Simulation summary

formula, symmetry, case, functional, remark, result, observed
GaMg3, #194, -, DFT-r2SCAN, -, reflectance at 450 nm 83 %; reflectance at 550 nm 80 %; reflectance at 633 nm 77 %; reflectance at 650 nm 76 %, -
Bi2O10Se3, #15, -, DFT-r2SCAN, -, specific heat capacity at 300 K 0.356 J/g·K, -
Er2Se6Tl3Y, #12, -, r2SCAN+rVV10, 4f levels left out, formation energy relative to the convex hull 0.0 meV atom⁻¹; D_calc 7.43 g/cm3; E_form (SOC) -1.570 eV per atom, -
In2Se, #164, -, r2SCAN+D3(BJ), -, calculated band-gap energy 0.00 eV, -
BCsO2, #167, holes, r2SCAN + spin-orbit coupling, "The holes are so heavy that they may hop rather than move in bands, which the calculation assumes", peak thermoelectric power factor per relaxation time at 300 K 5.3 ×10¹⁰ W/(m K² s); peak thermoelectric power factor per relaxation time at 600 K 3.8 ×10¹⁰ W/(m K² s); peak thermoelectric power factor per relaxation time at 900 K 2.8 ×10¹⁰ W/(m K² s), -
BaN2Zr, #129, "interstitial zirconium (Zr_i), optimal growth conditions for forming the defect", r2SCAN with HSE06 band edges, further charges may be stable, "E_f(q = +4, E_F = E_VBM) -3.67 eV; E_f(q = 0, E_F = E_VBM) 4.45 eV", -
sillimanite (Al2O5Si), -, "(210) slab, terminated by half a layer of AlO, with half a layer of O, half a layer of O, half a layer of SiO2, half a layer of Al, half a layer of SiO2, half a layer of O, half a layer of O, AlO, Al, half a layer of AlO and O beneath", DFT-r2SCAN, -, out-of-plane displacement of outer oxygen atoms (positive away from the slab centre) -0.06 Å; out-of-plane displacement of outer aluminum atoms (positive away from the slab centre) -1.01 Å, -
Au(111) on WO3(001) (monoclinic tungsten trioxide structure), -, -, r2SCAN+rVV10, this method failed a lab check: a work of adhesion's change between two substrates, W_sep 0.42 J/m²; W_ad (capped at 2γ_metal) 0.42 J/m²; equilibrium wetting angle θ_eq 131 deg, -
Gd4Hf3O12, #2, -, DFT-r2SCAN, -, bulk-to-shear modulus ratio 2.12; longitudinal speed of sound 5.64 km/s; transverse speed of sound 3.04 km/s; mean sound velocity v_m 3.39 km/s; T_D 424 K; theoretical minimum κ_L 1.1 W/mK, -
Zn2CrWO6, P21/c, -, r2SCAN+U, -, magnetic Curie temperature 90 K; mean-field critical temperature 139 K; paramagnetic Curie–Weiss temperature 87 K; energy span of the magnon dispersion 94 meV; spin wave stiffness D 72 meV Å²; A_exch 1.1 pJ/m, -
Cu2F2O, #70, -, r2SCAN+U, -, formation energy relative to the convex hull 70 meV atom⁻¹; D_calc 4.14 g/cm3, -
Ti3Al(10-10)/CrN(100) stack, -, -, r2SCAN+rVV10 with HSE06 band edges, this method failed a lab check: a barrier's change between two metals on one substrate, n-type SBH 0.48 eV; p-type SBH 1.14 eV, -
Ag3GaSr, #107, -, DFT-HSE06, -, calculated band-gap energy 0.00 eV, -
BC3Y3, #123, -, DFT-r2SCAN, -, average Bader charge of Y 1.83 e; average Bader charge of B 1.63 e; average Bader charge of C -2.38 e, -
AlPtScSi, #12, -, DFT-r2SCAN, -, Al quadrupolar coupling constant C_Q (absolute value) 3.08 MHz; highest zero-field quadrupole resonance frequency of the Al nuclei 0.881 MHz; V_zz at the Si nucleus 1.92 ×10²¹ V/m²; (V_xx − V_yy)/V_zz at the Si site 0.45, -
AsCa3Sb, #59, -, r2SCAN+rVV10, -, C44 24.9 GPa; C55 35.9 GPa; C66 27.8 GPa, -
CrN, #62, -, DFT-r2SCAN, -, cell parameter a 5.076 Å; lattice parameter b 2.701 Å; unit-cell edge length c 4.737 Å; D_calc 6.750 g/cm3; mean NN distance 1.963 Å; average distance between N and its 6 nearest neighbours 2.022 Å, "a = 5.757, b = 2.964, c = 4.134 Å (diffraction, on the paper's own axes); CrN (fcc, Fm-3m): density = 6.12 g/cm³"
GeMgO6Sc2, #164, -, DFT-PBEsol, -, atomic volume 11.8 Å³/atom, -
epsilon-Ti2N, P42/mnm, -, PET-OMat-S (machine-learned potential), -, atomic volume 12.4 Å³/atom, volume = 12.37 Å³/atom (diffraction)
Cu4Te4Zr, #121, -, r2SCAN+rVV10, -, rms vibrational amplitude of copper in the c direction at 298 K 0.113 Å; root-mean-square displacement of copper perpendicular to the c axis at 298 K 0.119 Å; rms vibrational amplitude of zirconium in the c direction at 298 K 0.077 Å; root-mean-square displacement of zirconium perpendicular to the c axis at 298 K 0.081 Å; rms vibrational amplitude of tellurium in the c direction at 298 K 0.098 Å; root-mean-square displacement of tellurium perpendicular to the c axis at 298 K 0.099 Å, -
Mg2Y on Si(100), -, -, r2SCAN with HSE06 band edges, this method failed its lab check, n-type SBH 0.17 eV; p-type SBH 0.95 eV, -
Ag9BaIn2, #166, -, DFT-r2SCAN, -, V_zz at the Ba nucleus 0.95 ×10²¹ V/m²; (V_xx − V_yy)/V_zz at the Ba site 0.00; Ba quadrupolar coupling constant C_Q (absolute value) 5.43 MHz; highest zero-field quadrupole resonance frequency of the Ba nuclei 2.72 MHz; V_zz at the In nucleus -3.04 ×10²¹ V/m²; (V_xx − V_yy)/V_zz at the In site 0.00, -
F6OPb2V, #15, -, r2SCAN+U, -, mean Pb Bader volume 20.8 Å³; mean V Bader volume 7.2 Å³; mean O Bader volume 16.6 Å³; mean F Bader volume 13.6 Å³, -
silicon sodium oxide glass (Na/(Si+Na) = 0.3), -, -, r2SCAN+rVV10, a learned potential made the glass, "c_v (harmonic, 100 K) 0.326 J/g·K; c_v (harmonic, 150 K) 0.483 J/g·K; c_v (harmonic, 200 K) 0.608 J/g·K; c_v (harmonic, 250 K) 0.709 J/g·K; c_v (harmonic, 300 K) 0.792 J/g·K; c_v (harmonic, 400 K) 0.918 J/g·K", -